Simulation summary

rhombohedral ZrS2 (R-3m, no. 166), pressurized to 2 GPa
functional: rev-vdW-DF2
volume: 21.9 Å³/atom

AsS (C2/c)
functional: rev-vdW-DF2
volume: 24.8 Å³/atom
measured: volume 25.38 Å³/atom (diffraction)